First-principles data

| Compound | Symmetry | System | Method | Cell volume per atom [Å3/atom] | measured |
|---|---|---|---|---|---|
| CaPtGa | P63/mmc | - | r2SCAN meta-GGA | 21 | CaPtGa (Pnma): volume 20.14 Å³/atom (diffraction) |
| tetragonal Zn₅SeS₄ | #119 | - | r2SCAN meta-GGA | 20 | - |
| Cu3Au-type Ni₃Sn | - | under uniaxial strain of -0.8% in the [001] direction | HISS | 12 | unstrained Ni3Sn (Pm-3m): volume 13.03 Å³/atom (diffraction) |
| tetragonal Li₆CuCl₈ | #139 | - | r2SCAN meta-GGA | 18 | - |
| monoclinic PmSCl | #14 | - | r2SCAN+rVV10 | 26 | - |
| rhombohedral HgSc₄As₄Se | #160 | under uniaxial strain of +3% in the [112̄0] direction | r2SCAN meta-GGA | 29 | - |
| tetragonal Y₅Ru₄Cu | #123 | - | r2SCAN meta-GGA | 20 | - |
| tetragonal Ca₆SnSiO₂ | #123 | - | SevenNet-l3i5 (machine-learned potential) | 22 | - |